Calculated properties

compound  space group  case  experiment  method  result
tetragonal barium molybdate  -  at a pressure of 3 GPa  BaMoO4 (I41/a) at ambient pressure: band gap 4.43 eV (Urbach fit of absorption edge)  HSE06@PBE  computed smallest valence-to-conduction band gap at the same k-point 5.871 eV
orthorhombic VMoN2  Imm2  -  -  GGA-PBEsol  minimum optical phonon frequency ω_min at the Γ point (imaginary modes negative) 273.0 cm^-1; λ 0.355; 300 K electron mean free path 7.804 nm
hexagonal CaLuNi8B2  P6/mmm  -  -  r2SCAN meta-GGA  net spin moment 0.00 μB/atom
tetragonal CsCaAs  P4/nmm  -  -  r²SCAN+rVV10  net spin moment 0.00 μB/atom
orthorhombic WMoCSi  Pmm2  -  -  GGA-PBEsol  B0 264 GPa
rhombohedral KZn2(BO3)Cl2  R32  -  -  r2SCAN meta-GGA  volume per atom 20.7 Å³ per atom
triclinic Hf2Te4O11Cl2  P-1  -  -  r²SCAN, of the electrons alone, at long wavelengths  birefringence 0.213; optical refractive index 2.072
Rb2PbHgBr6  Fm-3m  -  -  an optimally tuned hybrid (PBE-based)  tuned percentage of short-range HF exchange 45.4 %; spread Ω of the Wannier function used in the optimal tuning 1.86 Å²